Calculated properties

According to r2SCAN meta-GGA, Cs$_2$LiAlCl$_6$ in Fm-3m, cubic has a min. optical phonon freq. at Γ (imag. as negative) of 61.75 cm-1. At the DFT (PBEsol) level, MgCdGe$_2$P$_3$As in P1, triclinic (+4.5% uniaxial strain along [010]) shows a min. optical phonon freq. at Γ (imag. as negative) of 66.83 cm-1. At the DFT (PBEsol) level, α-Li$_2$O (+2.4% biaxial strain in the (110) plane) shows a min. optical phonon freq. at Γ (imag. as negative) of 382.4 cm-1, a mean high-frequency relative permittivity of 2.958 and a static refractive index n(0) averaged over directions of 1.720. In experiments on unstrained Li2O (Fm-3m), the electronic permittivity is 2.68 (infrared reflectivity). In experiments on unstrained Li2O (cubic, Fm-3m), the refractive index is 1.644 (at 589 nm, 298 K). According to PET-OMAD-S (machine-learned potential), Nb5Sn in Cmmm has a min. optical phonon freq. at Γ (imag. as negative) of 86.96 cm-1. According to DFT (PBEsol), Sc$_2$CuGa$_3$ in P3m1, trigonal has a min. optical phonon freq. at Γ (imag. as negative) of 120.1 cm-1, a phonon-limited in-plane resistivity ρ$_{ab}$ at 300 K of 15.45 μΩ·cm, a phonon-limited electrical resistivity ρ$_c$ at 300 K of 48.05 μΩ·cm, a λ of 0.113 and an electronic MFP λ$_e$ (T = 300 K) of 17.59 nm. At the SevenNet-l3i5 (machine-learned potential) level, GdAsO4 in I41/amd shows a min. optical phonon freq. at Γ (imag. as negative) of 95.04 cm-1. At the DFT (PBEsol) level, InGa$_3$As$_3$N in Pm, monoclinic (+2.4% uniaxial strain along [001]) shows a min. optical phonon freq. at Γ (imag. as negative) of 50.13 cm-1. At the DFT (PBEsol) level, Cd$_3$MgSeTe$_3$ in Pmm2, orthorhombic shows a min. optical phonon freq. at Γ (imag. as negative) of 32.59 cm-1. According to HSE06 hybrid DFT, Gd2Si2O7 in C2/m (at 20 GPa) has a min. optical phonon freq. at Γ (imag. as negative) of 65.69 cm-1. According to SevenNet-0 (machine-learned potential), TaCo2Al in Fm-3m (-0.75% biaxial strain in the (001) plane) has a min. optical phonon freq. at Γ (imag. as negative) of 37.21 cm-1. According to PET-OMAD-S (machine-learned potential), Cd$_3$ZnSe$_3$Te in Cm, monoclinic has a min. optical phonon freq. at Γ (imag. as negative) of 28.63 cm-1. At the EAM (force field) level, NiPt$_2$Au$_9$ in C2/m, monoclinic (+3% biaxial strain in the (001) plane) shows a min. optical phonon freq. at Γ (imag. as negative) of 40.41 cm-1. According to DFT (PBEsol), KNa$_2$CuO$_2$ in I4/mmm, tetragonal has a min. optical phonon freq. at Γ (imag. as negative) of 100.3 cm-1, an average κ$_L$ at 300 K of 2.378 W/(m·K), a phonon thermal conductivity perpendicular to the c-axis at 300 K of 2.658 W/(m·K) and an average lattice thermal conductivity of the isotopically pure crystal at 300 K of 2.388 W/(m·K). According to DFT (PBEsol), LiHS in Pmc21 has a min. optical phonon freq. at Γ (imag. as negative) of 41.62 cm-1, a mean high-frequency relative permittivity of 3.284 and a static refractive index n(0) averaged over directions of 1.812. At the HSE06 hybrid DFT level, TiIn$_3$ in I4/mmm, tetragonal shows a min. optical phonon freq. at Γ (imag. as negative) of 79.20 cm-1. According to PET-MAD-S 1.6 (machine-learned potential), Tl2ZnF4 in I4/mmm has a min. optical phonon freq. at Γ (imag. as negative) of 36.44 cm-1. At the GFN1-xTB (tight binding) level, ordered Ge$_{0.25}$Sn$_{0.625}$Si$_{0.125}$ in Cmm2, orthorhombic (+1.5% biaxial strain in the (001) plane) (remark: doubtful: it relaxed to a cell whose proportions differ from the given one's by over 8%) shows a min. optical phonon freq. at Γ (imag. as negative) of 15.72 cm-1. According to HSE06 hybrid DFT, NbTaCo in Imma (on the lattice of NbTaV) has a min. optical phonon freq. at Γ (imag. as negative) of 61.94 cm-1. According to r2SCAN meta-GGA, Al$_6$N$_2$P$_2$SbAs in P1, triclinic has a min. optical phonon freq. at Γ (imag. as negative) of 91.69 cm-1. According to DFT (PBEsol), hexagonal-diamond Ge in P63/mmc (-1.2% biaxial strain in the (11-20) plane) has a min. optical phonon freq. at Γ (imag. as negative) of 46.42 cm-1. According to DFT (PBEsol), Ta$_5$VC$_3$ in P3m1, trigonal has a min. optical phonon freq. at Γ (imag. as negative) of 57.44 cm-1, a phonon-limited in-plane resistivity ρ$_{ab}$ at 300 K of 22.97 μΩ·cm, a phonon-limited electrical resistivity ρ$_c$ at 300 K of 23.80 μΩ·cm, a λ of 0.211 and an electronic MFP λ$_e$ (T = 300 K) of 14.63 nm. At the DFT (PBEsol) level, KTaF$_6$ in R-3, rhombohedral shows a min. optical phonon freq. at Γ (imag. as negative) of 20.37 cm-1, a mean high-frequency relative permittivity of 1.731, a static refractive index n(0) averaged over directions of 1.316 and an optical birefringence (extraordinary minus ordinary) of 0.000. According to r2SCAN meta-GGA, TaNiCo$_4$ in F-43m, cubic has a min. optical phonon freq. at Γ (imag. as negative) of 94.30 cm-1. According to WC, Ge2SSe in I41/amd has a min. optical phonon freq. at Γ (imag. as negative) of -95.73 cm-1. At the MACE-MPA-0 (machine-learned potential) level, CaRuO$_4$ in I4$_1$/a, tetragonal (+1% biaxial strain in the (001) plane, other dimensions held) shows a min. optical phonon freq. at Γ (imag. as negative) of 82.03 cm-1. According to PET-OMat-S (machine-learned potential), Al5InAs6 in P-31m (-3% uniaxial strain along [1-100]) has a min. optical phonon freq. at Γ (imag. as negative) of 56.76 cm-1. According to r2SCAN meta-GGA, TaIr$_2$Ga in I4/mmm, tetragonal has a min. optical phonon freq. at Γ (imag. as negative) of 112.1 cm-1. According to PET-OMAD-S (machine-learned potential), YZn2Ge in P4/mmm (+0.8% biaxial strain in the (001) plane) has a min. optical phonon freq. at Γ (imag. as negative) of 58.12 cm-1. At the r2SCAN meta-GGA level, Sc2In2AlN5 in R-3m (at 3 GPa) shows a min. optical phonon freq. at Γ (imag. as negative) of 99.18 cm-1, an average κ$_L$ at 300 K of 9.413 W/(m·K), a phonon thermal conductivity perpendicular to the c-axis at 300 K of 10.57 W/(m·K), a κ$_L$ along the c axis at 300 K of 7.102 W/(m·K) and an average lattice thermal conductivity of the isotopically pure crystal at 300 K of 9.422 W/(m·K). According to r2SCAN meta-GGA, cubic YOF in F-43m, cubic has a min. optical phonon freq. at Γ (imag. as negative) of 269.5 cm-1, an average κ$_L$ at 300 K of 14.20 W/(m·K) and an average lattice thermal conductivity of the isotopically pure crystal at 300 K of 14.21 W/(m·K). At the HSE06 hybrid DFT level, Hf5Pd3 in P4/mmm shows a min. optical phonon freq. at Γ (imag. as negative) of 39.73 cm-1. According to DFT (PBEsol), Sn$_2$Cd$_3$SSe$_4$ in Imm2, orthorhombic has a min. optical phonon freq. at Γ (imag. as negative) of 16.18 cm-1, a mean high-frequency relative permittivity of 7.827 and a static refractive index n(0) averaged over directions of 2.798.